Simulation summary

Q: What does rVV10 give for SiSbSe3 (R-3) (remark: doubtful: the gap is so narrow that the bands may be inverted)?
A: The effective mass of electrons is 0.11 m_e.

Q: What does r²SCAN give for Al1 La2 Zn1 (Pmm2)?
A: The bare Drude plasma energy is 2.79 eV, the smallest eigenvalue of the unscreened plasma frequency tensor is 2.14 eV, the position of the lowest plasmon resonance is 12.15 eV, the plasmonic quality factor −ε1/ε2 at 633 nm is 0.24, the αs (opaque sample) is 38 % and the luminous transmittance of a 10 nm thick film is 19 %.

Q: What does r2SCAN+rVV10 give for C6H6O4(001) surface (P2_1/m) (terminated by H over H, C and 2 H)?
A: The calculated surface gap is 4.33 eV.

Q: What does r²SCAN give for Cr1 Rh1 Ta1 Ti1 (P4mm)?
A: The shortest Ta–Cr distance is 2.62 Å, the shortest Ti–Cr distance is 2.62 Å and the shortest Ti–Rh distance is 2.70 Å.

Q: What does r2SCAN with HSE06 band edges give for the H_i defect in Ca3 P14 Si8 (P2_1/c)?
A: The (+1/-1) transition level above the valence band is 1.04 eV and the (+1/-1) transition level below the conduction band is 0.48 eV.

Task: estimate the PET-MAD-S 1.6 (machine-learned potential) result for Ag3 Au1 In2 Y2 (P-4m2).
Answer: average volume per atom 21.1 Å³ per atom

Task: estimate the HSE06 result for Cs1 K1 Rb1 Sb1 (P-3m1).
Answer: calculated Eg (direct) 0.94 eV, bandgap calculated with spin–orbit coupling (SOC) 0.77 eV and calculated direct band gap with SOC 0.77 eV

Q: What does r²SCAN give for Au1 Bi1 Li1 (F-43m)?
A: The theoretical density is 9.84 g/cm^3, the energy relative to competing phases is -29 meV atom⁻¹, the cohesive energy (E_coh) is 2.81 eV atom⁻¹ and the N(EF) is 0.37 per eV per atom.

Q: What does r2SCAN+rVV10 give for As1 S3 Te3 Y8 (R-3m)?
A: The bare Drude plasma energy is 2.40 eV, the smallest eigenvalue of the unscreened plasma frequency tensor is 1.40 eV, the position of the lowest plasmon resonance is 16.30 eV, the αs (opaque sample) is 51 %, the luminous transmittance of a 10 nm thick film is 47 % and the width of the energy range where the principal components of Re ε differ in sign is 0.00 eV.

Q: What does r²SCAN give for Cu3 Li1 Mn1 Se4 (P-43m)?
A: The reflectance dip wavelength is 390 nm and the R_min at the reflectivity dip is 16 %.

Q: What does r2SCAN and r2SCAN+rVV10 give for Al1 Ga1 Se1 Te3 Zn1 (P1)?
A: The low-frequency dielectric constant is 10.3.

Task: estimate the r2SCAN+rVV10 result for I-42d CdGeAs2(101) on I-42d AgInSe2(101), fit 2 (remark: this method missed its lab check).
Answer: VBM of CdGeAs2 relative to AgInSe2 0.69 eV and CBM of CdGeAs2 relative to AgInSe2 0.46 eV

Q: What does r²SCAN give for the (101) surface of HfPd4Zn5 (P4/mmm) (6.0 Å film)?
A: The vacuum work function is 4.28 eV.

Q: What does r²SCAN give for La2 Pt3 Sn1 (P6_3/mmc)?
A: The ε2^inter(3 eV) is 16 and the ε2^inter(5 eV) is 9.3.

Task: estimate the HSE06 result for yavapaiite-type BaZr(PO4)2.
Answer: calculated band gap 6.17 eV

Q: What does HSE06 + SOC give for electrons in ZnAl2SeS3 (P1)?
A: The S (600 K, doping 1e+18 cm⁻³) is -510 μV K⁻¹, the S (600 K, doping 1e+19 cm⁻³) is -320 μV K⁻¹, the S (600 K, doping 1e+20 cm⁻³) is -170 μV K⁻¹ and the S (600 K, doping 1e+21 cm⁻³) is -66 μV K⁻¹.

Task: estimate the PBEsol result for Al1 Cr1 Ni2 (Fm-3m).
Answer: near-Fermi-level density of states (DOS, window half-width ≈ 0.2 eV) 0.870 states/eV per atom, average Fermi velocity 2.296 10⁵ m/s, electron spin polarization in an energy window around EF 7.13 % and maximum spin magnetic moment on a single atom 2.444 μ_B

Task: estimate the r2SCAN+D3(BJ) result for CH7N7O4 (Pc) (remark: doubtful).
Answer: hole conductivity effective mass (directional harmonic mean) 4.684 m_e

Q: What does r²SCAN give for La1 Sr2 Zn2 (P4/mbm)?
A: The K0 is 29 GPa.

Task: estimate the PBEsol result for Pt2AuHg3 (P4/mmm) (at 3 GPa).
Answer: average volume per atom 17.4 Å³ per atom

Q: What does r2SCAN shifted to the HSE06 gap give for Ga1 Li1 O4 Sn1 (Imma)?
A: The long-wavelength refractive index is 1.83, the high-frequency dielectric constant is 3.33, the real part of the complex refractive index at 589 nm is 1.85, the zero-frequency electronic birefringence Δn(0) is 0.025, the double refraction for 589 nm light is 0.026 and the Abbe number is 44.

Task: estimate the HSE06 + SOC result for electrons in Ba2AuInO4 (P4/mmm).
Answer: S (900 K, doping 1e+18 cm⁻³) -698 μV K⁻¹, S (900 K, doping 1e+19 cm⁻³) -500 μV K⁻¹, S (900 K, doping 1e+20 cm⁻³) -304 μV K⁻¹ and S (900 K, doping 1e+21 cm⁻³) -123 μV K⁻¹

Q: What does r2SCAN+U give for nickel metavanadate (NiV2O6) (C2/c)?
A: The average volume per atom is 13.1 Å³ per atom.
Experimentally, NiV2O6 (P-1) has a volume of 10.88 Å³/atom (diffraction).

Task: estimate the r²SCAN result for the H_i–V_Zn pair in sphalerite (zinc sulphide).
Answer: metastable (0/-1) acceptor level above the valence band 0.22 eV

Q: What does r2SCAN+rVV10 give for the hexagonal titanium(0001)/hexagonal molybdenum diselenide (0001) interface?
A: The minimum distance across the interface d_min is 2.53 Å and the interface dipole (ID) is 0.0896 eV.

Q: What does PET-OMat-S (machine-learned potential) give for Cu3 Nb1 (P4/nmm) (on the lattice of NbAu3)?
A: The lowest optical phonon frequency at Γ (imaginary shown as negative) is 34.96 1/cm.

Q: What does r2SCAN+rVV10 shifted to the HSE06 gap give for Au1 Cs1 Pa1 Te3 (Cmcm)?
A: The calculated optical absorption onset relative to Eg is 0.08 eV, the direct optical absorption onset E_onset at 10 μm⁻¹ is 2.91 eV, the direct optical absorption coefficient α at λ = 589 nm is 1.7 per μm and the photovoltaic efficiency limit of a 0.5 μm film from direct optical transitions is 20.8 %.

Q: What does r²SCAN give for Al1 Mg2 O6 V1 (R3)?
A: The refractive index n⊥ for polarisation normal to c is 2.214 and the nc is 2.209.

Task: estimate the r²SCAN result for HfSb2 (Pnnm) (remark: metallic, and in good metals electrons carry most of the heat).
Answer: bulk modulus divided by modulus of rigidity 1.66, longitudinal acoustic velocity 4.09 km s⁻¹, shear-wave speed cs 2.36 km s⁻¹, average acoustic velocity 2.62 km s⁻¹, θ_Debye 270 K and minimal lattice thermal conductivity (k_min) 0.58 W/m·K

Q: What does HSE06+D3(BJ) give for Hf2 S8 Ti1 Zr1 (P1)?
A: The calculated largest energy gap near the Fermi level is 1.301 eV and the calculated gap between the highest occupied and lowest unoccupied levels is 1.301 eV.

Task: estimate the r2SCAN with HSE06 band edges result for Li on Zn's site in Cu2ZnIn2S5 (Cm).
Answer: (0/-1) acceptor level above the valence band 0.52 eV and (0/-1) acceptor level below the conduction band 0.63 eV

Task: estimate the PBEsol result for LiHF2 (R-3m).
Answer: average volume per atom 8.5 Å³ per atom